Simulation summary

## TiNb2Te4Se2 (R3m)
r2SCAN+rVV10 results
energy above hull: 78 meV/atom
cohesive energy: 4.50 eV/atom
states at Fermi level: 0.44 per eV per atom
unenhanced Sommerfeld coefficient: 9.45 mJ/(mol K²)
density: 6.46 g/cm³
formation energy with spin-orbit coupling: -0.734 eV/atom

## Mn8PoO16 (P-1, #2)
r2SCAN+U results
energy above hull: 52 meV/atom
states at Fermi level: 0.15 per eV per atom
unenhanced Sommerfeld coefficient: 8.8 mJ/(mol K²)
density: 5.38 g/cm³
formation energy with spin-orbit coupling: -1.786 eV/atom

## Cu (P6/mmm)
r2SCAN meta-GGA results
energy above hull: 83 meV/atom
cohesive energy: 3.81 eV/atom
states at Fermi level: 0.29 per eV per atom
unenhanced Sommerfeld coefficient: 0.68 mJ/(mol K²)
density: 9.07 g/cm³
observed: Cu (Fm-3m): cohesive energy = 3.51 eV per atom (with the zero-point energy taken out); Cu (cubic, Fm-3m): density = 8.96 g/cm³ (298 K); Cu (fcc, Fm-3m): Sommerfeld coefficient = 0.695 mJ/(mol K²)

## BaAg2Au (R3m, #160)
r2SCAN meta-GGA results
energy above hull: 51 meV/atom
cohesive energy: 3.19 eV/atom
states at Fermi level: 0.28 per eV per atom
unenhanced Sommerfeld coefficient: 2.64 mJ/(mol K²)
density: 8.50 g/cm³
formation energy with spin-orbit coupling: -0.380 eV/atom